First-principles data

* Al1 O3 Sc1 [Pm-3m, cubic]: DFT (r2SCAN) density 4.238 g/cm³, mean distance to the nearest neighbour 1.954 Å, lattice constant a 3.609 Å, mean distance from the Sc site to its 12 nearest neighbours 2.552 Å [lab value: Al1 O3 Sc1 (perovskite, Pnma): density = 4.28 g/cm³]
* double perovskite Sr2NdTaO6: DFT (r2SCAN) vibrational free energy (50 K) 53 meV/atom, vibrational free energy (100 K) 51 meV/atom, vibrational free energy (200 K) 38 meV/atom, vibrational free energy (298 K) 16 meV/atom, vibrational free energy (600 K) -88 meV/atom, vibrational free energy (1000 K) -284 meV/atom
* NbCoGa2 [P4/mmm]: hybrid DFT (HSE06) energy of formation -0.3 eV per atom
* strontium titanate (110) (Pm-3m)/Ga2AsP(100) (P-4m2) [zincblende (110)] junction, coincidence cell 4: r2SCAN+rVV10 work of separation 0.743 J/m², shortest distance across 1.62 Å, interface dipole -0.274 eV
* K2Ge4O7 [P-3m1]: DFT (r2SCAN) mean electron mass 0.80 electron masses
* rock-salt GaTe [Fm-3m, cubic], -0.75% uniaxial deformation along [001]: rSCAN calculated band gap 0.0 eV [lab value: unstrained GaTe (C2/m): band gap = 1.65 eV (room-temperature photoluminescence peak)]
* NASICON-type RbSn2(PO4)3, Sn self-interstitial: DD-RSH-CAM (remark: further charges may be stable) transition level above valence band (+4/+2) 2.53 eV, transition level below conduction band (+4/+2) 5.79 eV, transition level above valence band (+2/0) 5.45 eV, transition level below conduction band (+2/0) 2.87 eV
* MgGeTeO6 [P-31c], (0001) surface: DFT (r2SCAN) (remark: may be polar) surface energy 2.3 J/m²
* F-43m ZnSe(110) on Fm-3m Na2O(110): r2SCAN+rVV10 work of separation 1.34 J/m², shortest distance across 1.99 Å, interface dipole 3.30 eV
* N8 Si1 Ti7 [Fm-3m, cubic]: DFT (r2SCAN) highest phonon frequency 656 cm-1, mean phonon frequency 399 cm-1, Debye temperature of the mean phonon frequency 765 K, widest phonon gap 62 cm-1, zero point energy 74.2 meV/atom, isochoric specific heat at 298 K 0.612 J/(g K)
* C4H5N3O5 [P-1, triclinic], (001) biaxial strain, ε = -2.4%: HSE06+D3(BJ) (remark: doubtful) hole mass (harmonic mean over directions) 4.183 m_e
* Br8 Cd1 Pb1 Sn2 [P2/m, monoclinic]: r2SCAN+rVV10 nearest neighbours (Cd–Br) 2.77 Å, nearest neighbours (Sn–Br) 2.96 Å, nearest neighbours (Pb–Br) 3.00 Å